Simulation summary

compound & symmetry & case & expt. & method & remark & result \\
\hline
BeGeSb₂ & I4̄2d & - & - & r2SCAN+rVV10 & - & single-crystal elastic constant C11 101 GPa; single-crystal elastic constant C12 41.0 GPa; single-crystal elastic constant C13 38.6 GPa; single-crystal elastic constant C33 102 GPa; single-crystal elastic constant C44 50.5 GPa; single-crystal elastic constant C66 52.2 GPa \\
YNi₁₂B₆ & Cmc2₁ & - & - & r2SCAN & - & density of states at the Fermi level 0.45 per eV per atom \\
Ag₂CdGeS₄(011) surface & Pna2₁ & - & - & r2SCAN & - & surface energy σ 0.40 J/m² \\
Ir₃In₂S₂ & R3̄m & - & - & r2SCAN & - & plasma energy 3.09 eV; Fermi velocity vF (rms) 3.43 ×10⁵ m/s; ρ·λ 18.9 ×10⁻¹⁶ Ω m²; smallest principal plasma frequency 2.97 eV; maximum Drude plasma frequency 3.14 eV; ρλ along the most favorable axis 18.6 ×10⁻¹⁶ Ω m² \\
CrB-type vanadium monoboride & - & - & - & r2SCAN & - & average V vibrational frequency ωav 320 cm^-1; average B vibrational frequency ωav 636 cm^-1 \\
TaAu5 & C2/m & (100) surface, 6.0 Å film & - & vdW-DF3-opt1 & - & DOS within ~0.2 eV of EF 0.540 states/eV per atom \\
InSiO₃ & P3̄1m & F_O & - & r2SCAN with HSE06 band edges & - & charge-state transition level (+/0) referenced to the VBM 3.25 eV; charge-state transition level (+/0) under the CBM 1.10 eV \\
AgV3O8 & P21/m & (10-1) surface, ending in half a plane of Ag over O, from the bulk band edges & - & HSE06 & - & VBM depth below vacuum 6.75 eV \\
La₆ScZn₂ & C2/m & - & - & r2SCAN & - & bulk resistivity times mean free path along the axis where the product is largest 25.0 ×10⁻¹⁶ Ω m²; spin polarization of the current 4 % \\
O3-NaScO₂ & - & calculated at 600 K & - & r2SCAN & - & lattice component of thermal conductivity (κl) 5.8 W/mK; lattice thermal conductivity without isotope scattering 5.8 W/mK; lattice thermal conductivity of a polycrystal with 100 nm grains 4.9 W/mK; phonon thermal diffusivity 1.7 mm²/s; volumetric specific heat at constant volume 3.35 MJ/(m³ K); heat-capacity-weighted anharmonic linewidth-to-frequency ratio in percent 4.0 \\
In2Se3 & P-3m1 & - & - & r2SCAN + SOC & The undoped crystal's own electrons and holes change the coefficient by 10 μV/K or more up to 10¹⁸ per cm³ at 300 K, up to 10²⁰ at 600 K and up to 10²⁰ at 900 K, and the second set's often at heavier doping and lower temperature too. Those values, of which some even have their sign reversed, hang on the gap, and on giving electrons and holes the same relaxation time. r2SCAN usually makes a gap too narrow. HSE06 gives these bands a gap of 0.60 eV & intrinsic thermopower at 300 K -214 uV/K; intrinsic thermopower at 600 K -116 uV/K; intrinsic thermopower at 900 K -91 uV/K \\
LaHfNbO₆ & P3̄1c & - & - & r2SCAN & without LO-TO splitting & top zone-centre optical mode 719 cm^-1 \\
KNaBi₂Ti₄O₁₂ & Amm2 & - & - & PBEsol & doubtful: it relaxed to a cell whose proportions differ from the given one's by over 8% & electron effective mass 0.87 m_0 \\
Zr₃CoAl₃Ge₂ & P6̄2m & - & - & r2SCAN & - & σ_abs/V for a small spherical nanoparticle in water at λ = 400–700 nm 11 μm²/μm³; σ_abs/V for a small spherical nanoparticle in water at λ = 700–1350 nm 3.7 μm²/μm³ \\
Pd₂CuGe & Cmcm & - & - & r2SCAN & - & shear elastic modulus 33.6 GPa; Young's modulus 94.2 GPa; Poisson coefficient 0.40; ρ 10.3 g cm⁻³; bulk modulus B 158 GPa; universal anisotropy index A^U 0.90 \\
Hf₂Zr₂C₃Bi₂(0001) surface & P3̄m1 & - & - & PBEsol & - & work function 4.20 eV \\
PdIn₃Sn₄(112) surface & I4/mmm & - & - & r2SCAN+rVV10 & perhaps lowered by a distortion & surface energy σ 0.27 J/m² \\
TaW₅Mo₄ & P4/mmm & (001) in-plane biaxial strain of -1.5% & - & r2SCAN & - & ΔE vs. the undeformed cell 12.06 meV atom⁻¹; mean biaxial stress (tension positive) -8.358 GPa \\
potassium nickel(IV) periodate & P312 & - & - & r2SCAN & - & constant-volume specific heat (Cv, 298 K) 0.503 kJ/(kg K) \\
PdGa2Se4 & I-42d & - & - & r2SCAN+rVV10 & - & E_f -0.45 eV/atom \\
trirutile magnesium tantalate & - & Au_Ta, 1-in-8 replacement & - & HSE06 & - & theoretical highest occupied to lowest unoccupied eigenvalue gap 2.333 eV \\
Ta3Ni20B6 & Fm-3m & - & - & r2SCAN & - & bulk modulus B 265 GPa \\
ZrTiSe₄ & P2/m & uniaxially strained by -2% along [010] & - & r2SCAN+D3(BJ) & - & lowest optical phonon frequency at Γ (imaginary shown as negative) -67.43 cm^-1 \\
bismuth tungstate & C2/m & uniaxially strained by -4.5% along [010] & unstrained Bi2WO6 (Pca21): density 9.5 g/cm³ & r2SCAN & - & a-axis lattice constant 16.56 Å; unit-cell edge length b 3.647 Å; c lattice constant 8.430 Å; ρ 9.325 g cm⁻³; average nearest-neighbor distance 2.035 Å; minimum distance from W to its nearest neighbors 1.766 Å \\
La2O2(O2) & C2/m & - & - & r2SCAN & - & electron effective mass 0.91 m_0 \\
CrNb2Te6 & P-1 & - & - & r2SCAN+rVV10 & - & Cr spin moment magnitude (with SOC) 2.92 Bohr magnetons \\
C12H8MnN4S2 & C2/c & - & - & r2SCAN+rVV10 shifted to the HSE06 gap & - & refractive index n (λ → ∞) 1.87; high-frequency relative permittivity 3.50; n at 589 nm 1.93; static electronic birefringence 0.362; Δn(589 nm) 0.402; V-number 20 \\
Sc₃IrAl₃Ge₂ & P6̄2m & - & - & r2SCAN & - & σ_abs/V for a small spherical nanoparticle in water at λ = 400–700 nm 9.8 μm²/μm³; σ_abs/V for a small spherical nanoparticle in water at λ = 700–1350 nm 3.5 μm²/μm³ \\
Pb2CdS3 & Immm & - & - & PET-OMAD-S (machine-learned potential) & - & V/N 23.6 Å³ per atom \\
HgIn4As4Se & R3m & Sn on In's site, site 3a at 0 0 0.4 & - & HSE06 & - & charge-state transition level (+/0) referenced to the VBM 0.30 eV; charge-state transition level (+/0) under the CBM 0.00 eV \\
cadmium selenide & Fm3̄m & - & CdSe (P63mc): volume 28.05 Å³/atom (diffraction) & HSEsol & - & V/N 22.1 Å³ per atom \\
Cd4ZnTe5 & R3m & Cd vacancy, site 3a at 0 0 0.4, in the growth that favours it most & - & r2SCAN+rVV10 with HSE06 band edges & further charges may be stable & formation energy ΔEf with the Fermi level at the center of the bandgap 0.91 eV \\